Computed values

Y23Ir20 in P-1 by r2SCAN => cell volume per atom 21.2 Å^3/atom
Zr2TiO3 in P-62m by r2SCAN+U => cell volume per atom 12.2 Å^3/atom
Li4BaSb2 in R-3m by r2SCAN => cell volume per atom 24.8 Å^3/atom
Ru3AlNi2 in P3m1 by PET-OMat-S (machine-learned potential) => cell volume per atom 12.9 Å^3/atom
Tl2TaSI5 in I4mm by MACE-MPA-0 (machine-learned potential) (remark: doubtful: it relaxed to a cell whose proportions differ from the given one's by over 8%) => cell volume per atom 47.2 Å^3/atom
ScNbO4 in Cmmm by r2SCAN => cell volume per atom 11.9 Å^3/atom
TaHfInC in P-3m1 by rev-vdW-DF2 => cell volume per atom 16.5 Å^3/atom
BeCu4S5 in R3m, -1% biaxial strain in the (11-20) plane by PBEsol => cell volume per atom 16.2 Å^3/atom
LiFe3Cl9 in Cc by r2SCAN+U+rVV10 => cell volume per atom 27.6 Å^3/atom
Nb9Fe2Ru in C2/m by PBEsol => cell volume per atom 15.8 Å^3/atom
Y3RhAgPdGa3 in P-6, uniaxially strained by +1.5% along [11-20] by HSE06 => cell volume per atom 20.0 Å^3/atom
TaCl5 in C2/m by rev-vdW-DF2 => cell volume per atom 26.4 Å^3/atom; vs experimental value: volume 26.38 Å³/atom (193 K, diffraction)
Mg0.75Co0.25CrO4 in Cmcm, statistically disordered mixed crystal by r2SCAN+U => cell volume per atom 12.0 Å^3/atom
Rb2SnTe2 in Cmc21 by r2SCAN+rVV10 => cell volume per atom 41.5 Å^3/atom
Sc2ZrAu4Zn2 in Amm2 by r2SCAN => cell volume per atom 18.4 Å^3/atom
wolframite-type MgWO4 in P2/c by HSE06 => cell volume per atom 10.9 Å^3/atom; vs experimental value: volume 10.98 Å³/atom (diffraction)
PtCo4 in I4/m by PBEsol => cell volume per atom 11.4 Å^3/atom
Bi2CdS4 in C2/m by r2SCAN+D4 => cell volume per atom 24.5 Å^3/atom
CaCrH6 in R-3 by r2SCAN+rVV10 => cell volume per atom 8.3 Å^3/atom
ordered Na2Ba0.25Sr0.75 in P3m1 by r2SCAN => cell volume per atom 44.4 Å^3/atom
CuGaGeTe4 in I-4 by HSE06 => cell volume per atom 29.7 Å^3/atom
Cr4BC in P4/mbm by PBEsol => cell volume per atom 8.9 Å^3/atom
ZnInAlS4 in I-4 by MS1 => cell volume per atom 23.2 Å^3/atom
Ti8Re in I4/mmm by PBEsol => cell volume per atom 16.2 Å^3/atom
MgBi2F12 in P-1 by r2SCAN+D3(BJ) => cell volume per atom 13.5 Å^3/atom
Pd7Cd in Fm-3m by HISS+SOC => cell volume per atom 15.4 Å^3/atom
Cs4Cu3AgO4 in Fmm2 by LDA => cell volume per atom 23.3 Å^3/atom
Ba4HfRu3O12 in R-3m by r2SCAN => cell volume per atom 14.0 Å^3/atom
Ta2MnCo9 in P4/mmm by r2SCAN => cell volume per atom 11.9 Å^3/atom
LaCu3S3 in R-3c by HSE06+D3 => cell volume per atom 16.8 Å^3/atom
Sc4NiRh in I422 by r2SCAN => cell volume per atom 19.5 Å^3/atom
CuBeTe2 in I-42d by optB86b-vdW => cell volume per atom 23.7 Å^3/atom